Simulation summary

r²SCAN gives Ti2Hf3Sb3 [P63/mcm] an Im ε_inter at ħω = 3 eV of 14 and an Im ε_inter at ħω = 5 eV of 11.

r²SCAN predicts that Y2LaP3 [Immm] has an interband absorption edge of 0.38 eV, a solar absorptance of an opaque sample of 64 %, a fraction of daylight transmitted by a 10-nm-thick film of 44 %, a bandwidth of hyperbolic dispersion of 0.00 eV and an average imaginary part of the interband relative permittivity (800–2500 nm) of 8.0.

HSE gives tellurium replacing hafnium (TeHf) in CdI2-type HfS2 (sublattice concentration 1/9) a calculated maximum gap around the Fermi energy of 2.085 eV and a calculated energy separation between the highest filled and lowest empty states of 2.085 eV. As measured, undoped HfS2 (1T octahedral layered, P-3m1) has a band gap of 1.96 eV.

r2SCAN with HSE06 band edges predicts that a crystalline Ta/a-ZrO2 gate stack, with 4.5 interfacial O atoms per nm² (remark: a learned potential made the glass; doubtful) has a barrier height Φ_Bp of 4.074 eV.

r2SCAN+U+rVV10 gives V(C4O4)(OH)·3H2O [P-1] a hull distance of 134 meV/atom and a density ρ of 2.06 g/cm^3.

PET-OMat-S (machine-learned potential) predicts that RuCuBi2O6 [R3] (at 2 GPa) (remark: not the ground state) has a minimum optical phonon frequency ω_min at the Γ point (imaginary modes negative) of 73.38 cm^-1.

HSE06 with spin–orbit coupling gives electrons in Sr3Al2P4 [C2/c] a maximum PF/τ at 300 K with a Seebeck coefficient of at least 100 μV/K in magnitude of 4.1 ×10¹⁰ W/(m K² s).

r²SCAN gives the 99Ru Mössbauer spectrum of RuCoMg2As2 [Ibam] a Ru isomer shift δ (vs. Ru metal) of -0.55 mm/s, an e²qQ for Ru of -0.20 mm/s, an electric field gradient (EFG) V_zz at ruthenium nuclei of -2.61 ×10²¹ V/m² and an EFG asymmetry parameter η at the Ru site of 0.53.

r2SCAN+rVV10 predicts that CrLiCs2S4 [Fddd] has a PDOS(E_F) of chromium 3d orbitals per eV per atom of Cr of 1.75 and a PDOS(E_F) of sulfur 3p orbitals per eV per atom of S of 0.48.

r²SCAN predicts that Tc2HgPbO8 [R-3m] has an atomic volume of 19.5 Å³ per atom.

r2SCAN+U predicts that VBa2O4 [P21/c] has an electric field gradient (EFG) V_zz at vanadium nuclei of -4.74 ×10²¹ V/m², an EFG asymmetry parameter η at the V site of 0.33, an absolute value of eQV_zz/h at the vanadium nucleus of 5.96 MHz and a max. NQR freq. (V) of 1.26 MHz.

r2SCAN+rVV10 predicts that RhSrSi [P4/nmm] has a bulk resistivity times mean free path along the axis where the product is largest of 23.1 ×10⁻¹⁶ Ω m².

r²SCAN gives BiPd4La2As3 [P-4m2] a density of electronic states at ε_F of 0.59 per eV per atom.

r²SCAN gives Al3GaNi4 [P6/mmm] a formation enthalpy of -0.48 eV per atom.

r²SCAN predicts that Ru2Hf2SiGe3 [Amm2] has a density ρ of 10.43 g/cm^3, a ⟨d_NN⟩ of 2.508 Å, a unit-cell edge length a of 4.451 Å, a b of 3.123 Å, a unit cell dimension c of 18.45 Å and an average distance from the Ru site to its 5 nearest neighbors of 2.512 Å.

HSE06+D3 predicts that beta-InSe [P63/mmc] (+1% uniaxial strain along [1-100]) has a calculated bandgap of 1.19 eV. Experiment gives unstrained InSe (P63/mmc) a band gap of 1.28 eV.

r²SCAN predicts that Sr2Bi2O2Se3 [C2/m] (at 600 K) has an a-axis lattice thermal conductivity of a single 100 nm grain of 0.47 W m-1 K-1, a phonon thermal conductivity in the b direction inside one 100 nm grain of 1.2 W m-1 K-1 and a lattice thermal conductivity along the c axis within a single 100 nm grain of 0.43 W m-1 K-1.

r2SCAN with spin–orbit coupling gives PdNb2Se2S4 [C2/m] (remark: The undoped crystal's own electrons and holes change the coefficient by 10 μV/K or more up to 10²¹ per cm³ at 300 K, up to 10²¹ at 600 K and up to 10²¹ at 900 K, and the second set's often at heavier doping and lower temperature too. Those values, of which some even have their sign reversed, hang on the overlap, and on giving electrons and holes the same relaxation time. r2SCAN can close a real gap) an electrical conductivity per relaxation time σ/τ of the undoped material at 300 K of 85 ×10¹⁸ per Ω m s, an electrical conductivity per relaxation time σ/τ of the undoped material at 600 K of 82 ×10¹⁸ per Ω m s and an electrical conductivity per relaxation time σ/τ of the undoped material at 900 K of 80 ×10¹⁸ per Ω m s.

r²SCAN predicts that RuCo3CuAl3 [P4mm] has a unit-cell edge length a of 3.001 Å, a unit cell dimension c of 10.95 Å, a density ρ of 7.117 g/cm^3 and a ⟨d_NN⟩ of 2.470 Å.

r²SCAN gives Al2Fe3Si3 [P-1] a density ρ of 5.31 g/cm^3, an energy relative to the most stable decomposition products of -14 meV/atom and a cohesion energy of 4.69 eV per atom.

r²SCAN gives AlCdSbSe [R3m] a unit-cell edge length a of 4.353 Å, a unit cell dimension c of 21.25 Å, a density ρ of 4.860 g/cm^3, a ⟨d_NN⟩ of 2.555 Å, a min. Se–1NN distance of 2.426 Å and a d_max from Se to its first coordination shell of 2.709 Å.

perturbation theory (r2SCAN) predicts that GaN has an ion-clamped dielectric constant passed to AMSET of 5.4.

r2SCAN with HSE06 band edges predicts that a silver-on-calcium antisite (AgCa) in BiAgCa2S4 [Fmm2] (in the growth limit that most favours this defect) (remark: further charges may be stable) has a formation energy in the 0 charge state with the Fermi level at the valence band maximum of 0.48 eV and a formation energy in the -1 charge state with the Fermi level at the valence band maximum of 0.68 eV.

vdW-DF3-opt1 gives Hg2Zn3S3Te2 [R3m] a formation enthalpy of -0.39 eV per atom.